DFT results

When ZnMnF4 (space group P21/c, no. 14) is calculated with r2SCAN+U, the splitting between the top valence band and the next same-spin band is 0.00 eV.

We ran DFT-r2SCAN on Cs2LiY(BH4)6 (space group Fm-3) and found that its ε_inf is 2.82, its lattice contribution to the permittivity ε_latt is 8.22, its refr. index is 1.68, its birefringence is 0.000, its normal-incidence reflectivity from ε_∞ is 0.064 and its electronic polarizability volume is 30.8 Å³ per formula unit.

We ran r2SCAN+rVV10 on P63/mcm Zr5Al3C(10-10) on I41/amd TiO2(112) and found that its shortest distance across the interface is 1.82 Å and its interfacial dipole energy is -0.81 eV.

We ran PBEsol+DMFT at 600 K with no U on the anions and a fixed double counting on CaCoN (space group P42/mmc, no. 131) (double counting: fixed, bands: pbesol, kelvin: 600) and found that its magnetic-ion PDOS normalized to the total DOS at the poorer DMFT gap edge (0 when the gap is absent or determined by a wide band) is 0.00 %.

Measurements on Sr3BiN (Pm-3m) find a band gap of 0.89 eV (powder, diffuse reflectance). We ran r2SCAN+rVV10 on Sr3BiN (space group P63/mmc, no. 194) and found that its calculated direct band gap is 0.77 eV.

When Ba6ZrSe5S3 (space group Fmm2, no. 42) is calculated with MACE-MPA-0 (machine-learned potential), the volume per atom is 36.2 Å3/atom.

We ran DFT-PBEsol on Tl3NbO4 (space group Imm2) (at 4 GPa) (remark: without LO-TO splitting) and found that its highest-frequency Γ mode without LO–TO splitting is 837 1/cm.

When NaTl3Be2Cl8 (space group P-3m1, no. 164) is calculated with r2SCAN + SOC, the r2SCAN gap with SOC is 4.42 eV.

When LiSr2AgO4 (space group P4/mmm, no. 123) (-3% uniaxial strain parallel to [001]) is calculated with DFT-HSE06, the average transverse strain is 0.339 %.

We ran DFT-r2SCAN on TiCuSn (space group P63mc, no. 186) (remark: the magnetic order is undecided) and found that its magnetization M is 0.00 μB/atom.

When ordered Ni2Ge0.5Si0.5 (space group P4/mmm, no. 123) is calculated with DFT-r2SCAN, the formation energy per atom is -0.28 eV per atom.

We ran DFT-r2SCAN on UCo4B4 (space group P42/nmc, no. 137) and found that its free-carrier plasma frequency is 1.81 eV, its root-mean-square Fermi velocity is 1.76 ×10⁵ m/s, its figure of merit ρ_0λ is 31.3 ×10⁻¹⁶ Ω m², its ħω_p,min is 1.40 eV, its maximum plasma energy ħω_p is 1.99 eV and its product of bulk resistivity and mean free path (ρ_0λ) along the optimal axis is 27.3 ×10⁻¹⁶ Ω m².

We ran DFT-r2SCAN on La8Co3Pt (space group P1, no. 1) and found that its C45 is -0.9 GPa, its C46 is -1.1 GPa and its C56 is -2.0 GPa.

We ran r2SCAN+U+rVV10 on Mn5SnO12 (space group C2/m, no. 12) and found that its formation energy per atom is -1.74 eV per atom.

When Nb5Mo4Ir (space group P4/mmm, no. 123) is calculated with DFT-r2SCAN (remark: metallic, and in good metals electrons carry most of the heat), the K/μ is 2.94, the speed of longitudinal sound waves is 5.71 km s⁻¹, the shear sound velocity is 2.76 km s⁻¹, the average elastic wave velocity v_m is 3.11 km s⁻¹, the Debye temperature is 362 K and the glass limit of κ_lat is 0.96 W m⁻¹ K⁻¹.

When CaFe2Al (space group Pmma) is calculated with DFT-r2SCAN, the R at λ = 450 nm is 49 %, the R at λ = 550 nm is 53 %, the R at λ = 633 nm is 56 % and the R at λ = 650 nm is 55 %.

When Ag2SeO4 (space group Fddd, no. 70) is calculated with DFT-HSE06, the calculated direct band gap is 2.52 eV, the density is 5.56 g cm⁻³ and the energy above the convex hull of competing phases is -67 meV atom⁻¹.

We ran DFT-r2SCAN on the (111) surface plane of Ta2O5 (space group Fm-3m, no. 225) (remark: may be polar) and found that its specific surface energy is 1.29 J m⁻².

We ran DFT-HSE06 on Li5InF8 (space group I-4m2, no. 119) and found that its formation energy per atom is -2.90 eV per atom.

When Sr2CrRuO6 (space group C2/m) is calculated with r2SCAN+U, the electron effective mass m_e* along the b direction is 1.6 m_e, the electron effective mass along a direction 11° from [001] is 1.7 m_e and the electron effective mass at 11° from the normal to the bc plane is 2.1 m_e.

When the (10-11) surface plane of μ-Mo6Co7 (outermost layer Mo, subsurface Co) is calculated with DFT-r2SCAN, the displacement of surface molybdenum atoms away from the middle of the slab is -0.34 Å.

We ran DFT-r2SCAN on rhombohedral CdSnO3 and found that its energy separation between the two highest valence bands is 0.00 eV.

We ran DFT-r2SCAN on Y6CSe5 (space group C2/m, no. 12) and found that its C46 is 18.3 GPa.

We ran DFT-r2SCAN on Zn8Ga (space group I4/mmm, no. 139) and found that its free-carrier plasma frequency is 10.41 eV, its root-mean-square Fermi velocity is 14.8 ×10⁵ m/s, its figure of merit ρ_0λ is 7.05 ×10⁻¹⁶ Ω m², its ħω_p,min is 10.32 eV, its maximum plasma energy ħω_p is 10.60 eV and its product of bulk resistivity and mean free path (ρ_0λ) along the optimal axis is 6.75 ×10⁻¹⁶ Ω m².

When NaVF3 (space group Imma, no. 74) is calculated with CHGNet 0.3.0 (machine-learned potential), the volume per atom is 13.3 Å3/atom.

When Cs2CeAcS4 (space group P2/m) is calculated with r2SCAN+rVV10, the Ce magnetic moment is 1.00 μ_B.

When SrPd2Al (space group P63/mmc, no. 194) is calculated with DFT-r2SCAN, the real part of the dielectric function at 633 nm is -5.1 and the imaginary part of the dielectric constant at a wavelength of 633 nm is 4.5.

We ran PBEsol + SOC on CaAuAl (space group Pnma, no. 62) and found that its Eliashberg coupling constant λ is 0.28, its percentage of the electron-phonon coupling constant λ from the three lowest branches is 24 %, its superconducting transition temperature is 0.00 K, its T_c (anisotropic) is 0.00 K, its Sommerfeld constant γ including the electron-phonon factor (1 + λ) is 3.6 mJ/(K² mol of formula units) and its N_↑(E_F) + N_↓(E_F) is 0.39 per eV per atom.

We ran DFT-r2SCAN on In2Al (space group C2/c, no. 15) and found that its C11 is 60.8 GPa, its C12 is 43.0 GPa, its C13 is 47.8 GPa, its C22 is 64.0 GPa, its C23 is 42.3 GPa and its C33 is 60.4 GPa.

We ran DFT-HSE06 on Cr2Se3S (space group P3m1) and found that its calculated band gap is 0.38 eV.

We ran r2SCAN + SOC on electrons in BaH2 (space group Pnma) and found that its 900 K Seebeck coefficient when doped to 1e+18 carriers per cubic centimeter is -708 uV/K, its 900 K Seebeck coefficient when doped to 1e+19 carriers per cubic centimeter is -510 uV/K, its 900 K Seebeck coefficient when doped to 1e+20 carriers per cubic centimeter is -314 uV/K and its 900 K Seebeck coefficient when doped to 1e+21 carriers per cubic centimeter is -139 uV/K.

When YP (Fm-3m) is measured, the density is 4.32 g/cm³ (X-ray) and a = 5.661 Å (X-ray diffraction). When NaCl-type YP is calculated with DFT-r2SCAN, the density is 4.341 g cm⁻³, the average nearest-neighbor distance is 2.841 Å, the lattice parameter a is 5.682 Å and the average distance from the P site to its 6 nearest neighbors is 2.841 Å.